Simulation summary

KAg3Au2 (P6/mmm), (21-30) surface
functional: DFT (r2SCAN)
E_surf: 0.75 J m⁻²

InTlBa₂Br₅Cl (P1), at the lattice parameters of Sr₂TlInBr₅Cl
functional: DFT (r2SCAN)
softest optical mode frequency at q = 0 (negative if unstable): 22.11 cm-1
ε∞ (isotropic average): 3.464
mean long-wavelength refractive index: 1.861

ordered CdTe₀.₇₅S₀.₂₅ (Pmn2₁)
functional: r2SCAN+rVV10 and r2SCAN
longitudinal piezoelectric e constant maximised over direction: 0.19 C/m²
maximum longitudinal piezoelectric coefficient d33*: 4.6 pC/N
highest piezoelectric d constant for shear deformation: 9.1 pC/N
abs(dh): 0.6 pC/N
maximum g33 over all directions: 49.0 mV m/N
maximum k_t²: 0.5 %

Al₄Ga₄Mg₃ (Immm)
functional: DFT (r2SCAN)
bulk modulus B0: 65 GPa

Ca2Os3B5 (C2)
functional: DFT (r2SCAN)
intensity reflection coefficient at 450 nm: 38 %
intensity reflection coefficient at 550 nm: 37 %
intensity reflection coefficient at 633 nm: 37 %
intensity reflection coefficient at 650 nm: 36 %

AlTbTeO₆ (P312)
functional: DFT (r2SCAN)
Al–O nearest-neighbor distance: 1.91 Å
Te–O nearest-neighbor distance: 1.92 Å
Tb–O nearest-neighbor distance: 2.32 Å

Mn₄HfSc (F-43m)
functional: DFT (r2SCAN)
Im ε_inter at ħω = 3 eV: 16
Im ε_inter at ħω = 5 eV: 8.5

ordered Sn₀.₇₅Ge₀.₂₅Se (P2/c)
functional: hybrid DFT (HSE06)
calculated bandgap: 0.00 eV

Sn₆CuY₂ (Cmmm)
functional: the Boltzmann equation for a metal (r2SCAN, scaled by Ziman's formula, with PBEsol's spin-orbit correction)
phonon-limited resistivity at 77 K from the Ziman formula (r2SCAN, including any spin-orbit correction): 4.08 μΩ-cm

Ta₄SrO₁₁ (P6₃22), p-type transport
functional: r2SCAN with spin–orbit coupling
peak thermoelectric power factor per relaxation time at room temperature: 8.4 ×10¹⁰ W/(m K² s)
peak thermoelectric power factor per relaxation time at 600 K: 17 ×10¹⁰ W/(m K² s)
peak thermoelectric power factor per relaxation time at 900 K: 19 ×10¹⁰ W/(m K² s)

CoTe₃ (P-31m)
functional: r2SCAN+rVV10
bulk modulus B0: 53 GPa

scheelite-type scandium orthovanadate
functional: DFT-PBEsol
formation energy per atom: -2.95 eV per atom

Mg2Ag3Zn4 (C2/m)
functional: DFT (r2SCAN)
remark: metallic, and in good metals electrons carry most of the heat
bulk-to-shear modulus ratio: 3.77
P-wave velocity VP: 3.91 km s⁻¹
S-wave velocity VS: 1.73 km s⁻¹
average speed of sound: 1.95 km s⁻¹
characteristic Debye temperature Θ: 230 K
κ_min: 0.64 W m-1 K-1

C₅H₅CuIN₃O₂ (P2₁/c)
functional: r2SCAN+rVV10
density of states effective mass for electrons: 17 m0
effective conduction band density of states (300 K): 1.8e+21 cm⁻³
energy offset of the second conduction band from the first: 0.00 eV
hole effective mass: 1.0 m0
effective hole mass for density of states calculations: 1.9 m0
valence band effective density of states Nv at room temperature: 6.7e+19 cm⁻³

Pd₈Ti (I4/mmm)
functional: DFT (r2SCAN)
formation energy per atom: -0.36 eV per atom

MgSO₄·5H₂O (P-1), electrons as charge carriers
functional: HSE06 with spin–orbit coupling
thermopower S with 1e+18 carriers/cm³ at 900 K: -551 uV/K
thermopower S with 1e+19 carriers/cm³ at 900 K: -354 uV/K
thermopower S with 1e+20 carriers/cm³ at 900 K: -170 uV/K

caesium superoxide (CsO₂) (C2/m)
functional: DFT (r2SCAN)
equilibrium crystal shape (ECS) elongation: 1.1
degree of flatness of the equilibrium particle shape: 1.01
dominant facet family's share of the equilibrium crystal shape (ECS) area: 66 %
surface energy weighted by Wulff facet area fractions: 0.12 J m⁻²
nanoparticle formation energy (size 5 nm): -0.929 eV per atom
Wulff shape sphericity Ψ: 0.80

Y₃CAs (Cmcm)
functional: DFT (r2SCAN)
occupied As 4p band centre relative to EF: -3.04 eV

In₃CuZr₅ (P-62m)
functional: DFT (r2SCAN)
remark: metallic, and in good metals electrons carry most of the heat
bulk-to-shear modulus ratio: 2.09
P-wave velocity VP: 4.82 km s⁻¹
S-wave velocity VS: 2.61 km s⁻¹
average speed of sound: 2.91 km s⁻¹
characteristic Debye temperature Θ: 312 K
κ_min: 0.72 W m-1 K-1

TiAg₄Te₄ (I-42m)
functional: HISS+SOC
softest optical mode frequency at q = 0 (negative if unstable): 31.13 cm-1

hexagonal InSc₃
functional: DFT (r2SCAN)
average volume per atom: 23.1 Å³ per atom
expt.: volume = 23.13 Å³/atom (diffraction)

BiSb₃Se₆ (P2₁/m), interstitial H atom (Hᵢ)
functional: hybrid DFT (HSE06)
ε(+1/-1) − Ev: 0.60 eV
Ec − ε(+1/-1): 0.23 eV

BeBaAsH (P3m1)
functional: DFT-PBEsol
softest optical mode frequency at q = 0 (negative if unstable): 129.2 cm-1
ε∞ (isotropic average): 9.797
mean long-wavelength refractive index: 3.130
optical anisotropy Δn (ne − no): -0.175

GaZn₄Ir (C2/c)
functional: DFT (r2SCAN)
calculated bandgap: 0.00 eV